Within DFT-r2SCAN, tetragonal VNi₉Zn₂ (space group P4/mmm) is found to have a V-site Vzz of 0.29 ×10²¹ V/m², an electric field gradient asymmetry η at the vanadium nucleus of 0.00, an abs(CQ) for V of 0.365 MHz, a highest-frequency V NQR line of 0.078 MHz, a Zn-site Vzz of 0.15 ×10²¹ V/m² and an electric field gradient asymmetry η at the zinc nucleus of 0.00.
Within r²SCAN+rVV10 with HSE06 band edges, the CuPd (110)/rhombohedral trifluoride-type AlF₃ (10−10) interface is found to have an Ec − EF at the interface of 2.72 eV.
monoclinic CsLaP₄O₁₂ (space group P2₁) was studied in DFT-HSE06, where its computed bandgap equals 7.15 eV.
The (210) surface of Pt3Ti2Ta2O12 (space group Pn-3) was studied in DFT-r2SCAN (remark: may be polar), where its surface energy equals 1.02 J/m².
Within HSE03, Fr2AgGaF6 (space group Fm-3m) is found to have a computed bandgap of 4.56 eV.
Within rVV10, CF3I (space group Cmce) (at 1 GPa) is found to have a hole effective mass (harmonic mean over directions) of 1.401 mₑ.
Within r²SCAN + SOC, tetragonal LaB₂C₂ (space group P4/mbm) (remark: The undoped crystal's own electrons and holes change the coefficient by 10 μV/K or more up to 10²¹ per cm³ at 300 K, up to 10²¹ at 600 K and up to 10²¹ at 900 K, and the second set's often at heavier doping and lower temperature too. Those values, of which some even have their sign reversed, hang on the overlap, and on giving electrons and holes the same relaxation time. r2SCAN can close a real gap) is found to have an intrinsic Seebeck coefficient at 300 K of -4 uV/K, an intrinsic Seebeck coefficient at 600 K of -8 uV/K and an intrinsic Seebeck coefficient at 900 K of -11 uV/K.
tetragonal Ga₂GeSe (space group I-42d) was studied in r²SCAN shifted to the HSE06 gap, where its long-wavelength limit of the optical refractive index n∞ equals 3.35, its electronic contribution to the dielectric constant equals 11.2, its RI at 589 nm equals 4.13, its Δn (long-wavelength limit) equals 0.074, its Δn(589 nm) equals 0.309 and its optical absorption edge at 1 μm⁻¹ (direct transitions only) equals 1.25 eV.
Within r²SCAN+rVV10 with HSE06 band edges, the Fm-3m Ag (111)/Fm-3m YN (100) interface (remark: this method failed a lab check: a barrier's change between two metals on one substrate) is found to have an Ec − EF at the interface of -0.06 eV and an EF − Ev at the interface of 1.13 eV.
Within r²SCAN+rVV10, a-Sb₂₄S₇₆ (remark: a learned potential made the glass) is found to have a volumetric mass density of 3.307 g/cm3 and an average nearest-neighbor bond length of 2.358 Å.
Within DFT-r2SCAN, hexagonal MgTi₂WN₄ (space group P6₃/mmc) is found to have an E_form of -1.27 eV per atom.
SiO2 (space group P42/mnm) (on the lattice of GeO2) was studied in B3PW91, where its computed Eg (direct) equals 4.611 eV.
Within DFT-HSE06, TaNi2Cu (space group Pmmm) is found to have a cell volume per atom of 12.6 Å3/atom.
rhombohedral Ca₂MnWO₆ (space group R3) (for T = 300 K) was studied in r²SCAN+U, where its cutoff frequency for 50% of the phonon heat transport in 100 nm grains equals 69 1/cm and its cutoff frequency for 90% of the phonon heat transport in 100 nm grains equals 205 1/cm.
K2OsBr6 (space group C2/m) was studied in r²SCAN+rVV10, where its average Bader volume per K atom equals 22.0 Å3, its average Bader volume per Os atom equals 15.4 Å3 and its average Bader volume per Br atom equals 34.5 Å3.
monoclinic MgGa₂TeO₆ (space group C2/c) (for T = 600 K) was studied in DFT-r2SCAN, where its frequency ω at which the normalized cumulative κL reaches 50% equals 59 1/cm and its frequency ω at which the normalized cumulative κL reaches 90% equals 177 1/cm.
Holes in Ag3Ga3SiSe8 (space group P-4) was studied in HSE06 + SOC, where its max. power factor/τ (T = 300 K) equals 12 ×10¹⁰ W/(m K² s), its max. power factor/τ (T = 600 K) equals 22 ×10¹⁰ W/(m K² s) and its max. power factor/τ (T = 900 K) equals 25 ×10¹⁰ W/(m K² s).
Within DFT-r2SCAN, rhombohedral FeCoGe₂ (space group R3m) is found to have a computed bandgap of 0.00 eV.
tetradymite-type Sb2Te2Se (space group R-3m) was studied in DFT-HSE06 (remark: without spin-orbit coupling), where its computed bandgap equals 0.35 eV. In the lab, Sb2Te2Se (R-3m) shows a band gap of 0.34 eV (296 K, optical transmission).
CoPd2Pt (space group P4/mmm) was studied in DFT-r2SCAN, where its 450 nm reflectance equals 66 %, its 550 nm reflectance equals 70 %, its 633 nm reflectance equals 72 % and its 650 nm reflectance equals 72 %.
Within DFT-r2SCAN, CsRhCdH6 (space group P312) is found to have a Cs-site Vzz of -12.4 ×10²¹ V/m², an electric field gradient asymmetry η at the cesium nucleus of 0.00, an abs(CQ) for Cs of 1.03 MHz, a highest-frequency Cs NQR line of 0.220 MHz, a Rh-site Vzz of -0.27 ×10²¹ V/m² and an electric field gradient asymmetry η at the rhodium nucleus of 0.00.
monoclinic RhTi₂Te₄ (space group C2/m) was studied in DFT-r2SCAN, where its incompressibility equals 66 GPa.
orthorhombic LiN (space group Immm) was studied in DFT-r2SCAN, where its electron–phonon coupling constant λ equals 0.28, its share of the total EPC constant due to the three lowest-frequency phonon branches equals 34 %, its superconducting Tc equals 0.00 K, its superconducting critical temperature Tc (anisotropic calculation) equals 0.00 K, its renormalized Sommerfeld coefficient γ0(1 + λep) equals 1.1 mJ/(K² mol of formula units) and its total density of states at EF (spin up + spin down) equals 0.18 per eV per atom.
trigonal Pb₂(BO₃)Br (space group P321) was studied in DFT-HSE06, where its computed bandgap equals 4.28 eV. Experiment gives Pb2(BO3)Br (P321) a band gap of 3.33 eV (UV absorption edge).
Within r²SCAN+U, Rb2BiPuO6 (space group Fm-3m) is found to have a distance to the convex hull of 20 meV/atom and a ρ_calc of 7.32 g/cm3.
CdSiBi2 (space group I-42d) was studied in DFT-HSE06, where its cell volume per atom equals 33.5 Å3/atom.
Within DFT-r2SCAN, tetragonal Cu₅AuZn₄ (space group P4/mmm) is found to have a C11 of 144 GPa, a C12 of 138 GPa, a C13 of 136 GPa, a C33 of 154 GPa, a C44 of 90.3 GPa and a C66 of 92.8 GPa.
Within DFT-r2SCAN, monoclinic ScCo₃Ge₂ (space group C2/m) is found to have a cell volume per atom of 14.0 Å3/atom.
rhombohedral Sr₂CaPt₇B₂ (space group R-3m) was studied in DFT-r2SCAN, where its ε2 at 3 eV excluding the intraband (Drude) term equals 10 and its ε2 at 5 eV excluding the intraband (Drude) term equals 5.6.
orthorhombic perovskite BiInO₃ (space group Pna2₁) was studied in DFT-PBEsol, where its cell volume per atom equals 14.0 Å3/atom. Experimentally, it has a volume of 13.99 Å³/atom (diffraction).
Within r²SCAN+rVV10, tetragonal La₄PTe₃ (space group I4/mmm) is found to have an electronic density of states at the Fermi level N(EF) of 0.50 per eV per atom.
C4H10HgS2 (space group C2/c) was studied in r²SCAN+rVV10, where its effective mass of electrons equals 3.30 mₑ.